## monoclinic Cu2SiS3
hybrid DFT (HSE06) results
calculated minimum direct energy gap: 2.46 eV
calculated E_gap with SO coupling: 2.46 eV
experiment: band gap 2.56 eV (powder)

## Al5CoIr4 (space group No. 123)
DFT (PBEsol) results
N(E) within ~0.2 eV of EF: 0.234 states/eV per atom
spin polarization near the Fermi level: 0.37 %
largest atomic spin magnetic moment: 0.295 μB

## MoEuSr2O6 (space group No. 12)
DFT (r2SCAN) results
mean atomic volume: 14 A^3/atom

## K4AtO5 (space group I4)
r²SCAN shifted to the HSE06 gap results
calculated E_onset − Eg: 0.10 eV
photon energy at which the direct absorption coefficient reaches 10 μm⁻¹: 1.82 eV
α_direct at λ = 589 nm: 0.017 per μm
photovoltaic efficiency limit of a 0.5 μm film from direct optical transitions: 13.2 %

## C24H44N2O4 (space group No. 2)
r²SCAN+rVV10 shifted to the HSE06 gap results
photon energy at which the direct absorption coefficient reaches 1 μm⁻¹: 4.79 eV
calculated E_onset − Eg: 0.02 eV
photon energy at which the direct absorption coefficient reaches 10 μm⁻¹: 5.59 eV
α_direct at λ = 589 nm: 0.00 per μm
photovoltaic efficiency limit of a 0.5 μm film from direct optical transitions: 0.0 %

## ZnRh6V (space group No. 123)
DFT (r2SCAN) results
mean atomic volume: 14 A^3/atom

## CsBaSbF6 (space group P3)
r²SCAN shifted to the HSE06 gap results
static refractive index n(0): 1.63
high-frequency dielectric constant: 2.66
optical constant n at 589 nm: 1.65
long-wavelength refractive-index anisotropy: 0.033
refractive-index anisotropy at 589 nm: 0.037
Abbe number Vd: 49

## RhNi4Nb (space group No. 216)
DFT (r2SCAN) results
unscreened Drude plasma frequency ħω_p: 2.88 eV
lowest plasmon energy: 9.48 eV
quasi-static Q_LSPR (−ε1/ε2) at 633 nm: 0.17
αs (opaque sample): 34 %
VLT (10 nm film): 13 %
absorptive part ε2 of the interband dielectric function averaged from 800 to 2500 nm: 68

## Ir3Mg2Sb(10-10) (space group No. 164), 7.7 Å slab
hybrid DFT (HSE06) results
calculated band gap Eg: 0.0 eV

## Ir9CoFe2 (space group No. 123)
DFT (r2SCAN) results
average net Bader charge per Fe atom: 0.92 e
average net Bader charge per Co atom: 0.64 e
average net Bader charge per Ir atom: -0.28 e

## Ag3LiNa2C6 (space group No. 155), +2.25% [11-20] uniaxial strain
DFT (PBEsol) results
frequency of the lowest Γ-point optical mode (negative values denote imaginary frequencies): 33.75 cm-1
mean high-frequency relative permittivity: 3.825
direction-averaged n(0): 1.956

## PtCu2Al (space group C2/m), (010) surface, 8.3 Å film
DFT (LDA) results
E_vac − EF: 4.4 eV